Cu2NiSiO5 in C2/m; DFT (r2SCAN); net magnetization 0.00 Bohr magnetons per atom
AgCoO$_4$Pa in Imma; r2SCAN+U; net magnetization 0.00 Bohr magnetons per atom
Mg2FeTa2O8 in C2/c; r2SCAN+U; net magnetization 0.31 Bohr magnetons per atom
FeO$_6$PaV$_2$ in P1; r2SCAN+U; net magnetization 0.00 Bohr magnetons per atom
Hf$_5$Sc$_3$ in Pmm2; DFT (r2SCAN); net magnetization 0.03 Bohr magnetons per atom
CeSi in Pnma; optB86b-vdW; net magnetization 0.40 Bohr magnetons per atom; vs experimental value: saturation moment per atom 0.875 μB (orthorhombic FeB-type, single crystal)
Cr$_3$Se$_8$Sn$_2$ in C2/m; WC; net magnetization 0.62 Bohr magnetons per atom
O$_4$PdSc$_2$ in I4/mmm; DFT (r2SCAN); net magnetization 0.00 Bohr magnetons per atom